Simulation summary

PBEsol+DMFT gives TaVN in P4/nmm an electronic heat capacity coefficient γ of 3.747 mJ/(mol K²).
PBEsol+DMFT predicts that a (10-10)-oriented Ir5Co surface in P-62m (thickness t = 8.1 Å) (remark: not the ground state) has an electronic heat capacity coefficient γ of 25.368 mJ/(mol K²).
PBEsol+DMFT gives ordered TaW0.5Mo0.5N2 in P3m1 an electronic heat capacity coefficient γ of 3.372 mJ/(mol K²).
PBEsol+DMFT gives TiFe2Sn in P4/mmm an electronic heat capacity coefficient γ of 2.088 mJ/(mol K²).
PBEsol+DMFT gives B20 MnSi in P213 an electronic heat capacity coefficient γ of 11.148 mJ/(mol K²). Experimentally, MnSi (P213) has a Sommerfeld coefficient of 36 mJ/(mol K²) (B20, helical magnetic state).
PBEsol+DMFT predicts that ScTiFe4 in F-43m has an electronic heat capacity coefficient γ of 45.966 mJ/(mol K²).
PBEsol+DMFT predicts that TiMo in Cmme has an electronic heat capacity coefficient γ of 7.866 mJ/(mol K²).
PBEsol+DMFT gives Zr3Co2In3 in P-62m an electronic heat capacity coefficient γ of 11.240 mJ/(mol K²).
PBEsol+DMFT gives Ti3CuN2 in P63/mmc (on the lattice of Ti3ZnN2) an electronic heat capacity coefficient γ of 13.704 mJ/(mol K²).
PBEsol+DMFT gives Ti3InO in Cmcm an electronic heat capacity coefficient γ of 9.765 mJ/(mol K²).
PBEsol+DMFT predicts that CoSn in P6_3/mmc has an electronic heat capacity coefficient γ of 5.444 mJ/(mol K²).
PBEsol+DMFT gives cubic NbC an electronic heat capacity coefficient γ of 1.774 mJ/(mol K²). Measurements on it find a Sommerfeld coefficient of 3 mJ/(mol K²) (from the normal state's heat capacity, on a pressed powder).
PBEsol+DMFT predicts that VSn2S3Se3 in R3 (ε_biax = +2.4% in the (0001) plane) has an electronic heat capacity coefficient γ of 9.432 mJ/(mol K²).
PBEsol+DMFT predicts that CaAgCu2Ni2 in Imm2 has an electronic heat capacity coefficient γ of 16.278 mJ/(mol K²).
PBEsol+DMFT gives a (010)-oriented TiAl5 surface in C2/m (thickness t = 12.8 Å) an electronic heat capacity coefficient γ of 8.688 mJ/(mol K²).
PBEsol+DMFT gives Mn9Co2Pt in P-3m1 an electronic heat capacity coefficient γ of 83.34 mJ/(mol K²).
PBEsol+DMFT gives Ta2NbS6 in Cm an electronic heat capacity coefficient γ of 19.314 mJ/(mol K²).
PBEsol+DMFT predicts that MoV2S6 in R-3 has an electronic heat capacity coefficient γ of 19.980 mJ/(mol K²).
PBEsol+DMFT gives V2N in Pnnm an electronic heat capacity coefficient γ of 5.709 mJ/(mol K²).
PBEsol+DMFT predicts that TiAlB4 in P6/mmm ((1+1) SL) has an electronic heat capacity coefficient γ of 4.548 mJ/(mol K²).
PBEsol+DMFT predicts that Ag2AuVS4 in I-42m has an electronic heat capacity coefficient γ of 2.448 mJ/(mol K²).
PBEsol+DMFT gives VGe2 in Fddd an electronic heat capacity coefficient γ of 7.029 mJ/(mol K²).
PBEsol+DMFT predicts that V2PSe2 in R-3m has an electronic heat capacity coefficient γ of 16.060 mJ/(mol K²).
PBEsol+DMFT gives Ti2VMoS8 in Pmm2 an electronic heat capacity coefficient γ of 7.33 mJ/(mol K²).
PBEsol+DMFT gives CrPt5 in P4/mmm an electronic heat capacity coefficient γ of 26.130 mJ/(mol K²).
PBEsol+DMFT gives HfNb2N in P4/nmm an electronic heat capacity coefficient γ of 6.680 mJ/(mol K²).
PBEsol+DMFT predicts that TiCu2 in Cmcm has an electronic heat capacity coefficient γ of 3.870 mJ/(mol K²).
PBEsol+DMFT predicts that IrRhZn4Si2 in P-6m2 has an electronic heat capacity coefficient γ of 3.400 mJ/(mol K²).
PBEsol+DMFT predicts that Rh6Cu3SnSi2 in Immm has an electronic heat capacity coefficient γ of 12.41 mJ/(mol K²).
PBEsol+DMFT gives ordered Hf0.5Ti0.5SeTe in P3m1 an electronic heat capacity coefficient γ of 2.337 mJ/(mol K²).
PBEsol+DMFT predicts that TiWNbC3 in P3m1 has an electronic heat capacity coefficient γ of 5.334 mJ/(mol K²).
PBEsol+DMFT predicts that Co4Al3Ge in Pmmm has an electronic heat capacity coefficient γ of 31.368 mJ/(mol K²).